Computed values

formula, space group, system, method, result, measured
RuIrCuAl, P4mm, -, r2SCAN, Debye characteristic temperature from elastic data 413.6 K, -
PbAlO(BO3), Pnma, -, r2SCAN, volume 12 Å³/atom, volume = 11.33 Å³/atom (diffraction)
indium(II) telluride, -, "two-dimensional structure, bilayer, parallel stacking, Te over Te", HSE03, computed min. direct gap 1.740 eV, -
FeCo2Si6, Immm, -, r2SCAN, calculated density 5.01 g/cc; energy relative to the most stable decomposition products 71 meV per atom; cohesive energy 4.97 eV per atom; total DOS at the Fermi energy 0.48 per eV per atom, -
MgZn2SeTe2, I-4m2, -, PET-OMat-S+D3(BJ) (machine-learned potential), lowest Γ-point phonon frequency excluding acoustic modes (imaginary reported as negative) 44.11 1/cm; mean phonon thermal conductivity κ_ph at a temperature of 300 K 7.056 W/m·K; in-plane (⊥ c) lattice thermal conductivity at 300 K 8.157 W/m·K; direction-averaged lattice contribution to the thermal conductivity at 300 K with every element isotopically pure 7.273 W/m·K, -
GeSi3O8, P-4, -, r2SCAN, calculated density 2.63 g/cc; energy relative to the most stable decomposition products 32 meV per atom; cohesive energy 6.07 eV per atom, -
RbTlCl, Cmcm, -, r²SCAN+rVV10, volume 34 Å³/atom, -
CaZr2CF4, P-3m1, -, "r²SCAN+rVV10, from the optical spectrum", Drude plasma frequency 3.30 eV, -